Computed values

Measurements on undoped KCuHfS3 (Cmcm) find a band gap of 1.7 eV (powder, diffuse reflectance). According to RS-DDH, the Nb_Hf defect in KCuHfS3 (Cmcm) (substituted fraction x = 1/6) has a calculated widest gap near the Fermi level of 1.345 eV, a calculated gap between filled and empty levels of 1.345 eV, a net spin moment of the cell of 1 μB and a largest spin moment on one atom of 0.681 μB.
According to HSE12, HgZn2S3 (Pmm2) has a calculated widest gap near the Fermi level of 2.261 eV and a calculated gap between filled and empty levels of 2.261 eV.
According to LDA, B8N3P4As (Pmm2) has a calculated widest gap near the Fermi level of 0.507 eV and a calculated gap between filled and empty levels of 0.507 eV.
According to HSE06, the Cl_F defect (7-fold site) in SrAg6F8 (R-3) (substituted fraction x = 1/24) has a calculated widest gap near the Fermi level of 2.380 eV and a calculated gap between filled and empty levels of 2.380 eV.